First-principles data

1. AlMo2Nb (space group Fm-3m): r²SCAN volume per atom 15.9 Å3/atom
2. rock-salt BaTe (space group Fm-3m), -0.75% uniaxial strain along [001]: PBE+D3(BJ) E(ε) − E(0) 0.605 meV atom⁻¹, tension-positive uniaxial stress -0.604 GPa
3. VTaC2 (space group P-3m1): PBEsol+SOC computed band gap E_g 0.00 eV
4. L12 ScAl3 (space group Pm-3m): PBE+D2 volume per atom 17.2 Å3/atom
5. MoW2Si6 (space group C222), -2% biaxial strain in the (010) plane: PET-OMAD-S (machine-learned potential) lowest q = 0 optical phonon frequency ν_opt (minus sign if imaginary) 148.5 cm⁻¹
6. YGaI (space group P-3m1): r2SCAN+rVV10 formation energy from the elements -1.23 eV per atom
7. TiNaRbO3 (space group Cmcm): HSE06 computed minimum direct band gap 5.41 eV
8. NbUB4 (space group Pbam): r²SCAN calculated density 9.37 g/cm3, decomposition energy (negative if stable) 177 meV atom⁻¹, energy of cohesion 6.71 eV per atom, density of states at the Fermi energy 0.43 per eV per atom
9. MoWTe4 (space group Pmmn), isolated sheet, 2 layers: LDA cleavage energy E_cl 0.33 J/m2
10. AuCs (space group Pm-3m): AM05 volume per atom 36.7 Å3/atom; vs expt.: volume = 38.60 Å³/atom (293 K, diffraction)
11. NbTiKO5 (space group P2_1/m): r²SCAN calculated density 3.61 g/cm3, decomposition energy (negative if stable) 13 meV atom⁻¹, energy of cohesion 6.24 eV per atom
12. MoAgF6 (space group P-1): r2SCAN+U calculated density 4.26 g/cm3, decomposition energy (negative if stable) -39 meV atom⁻¹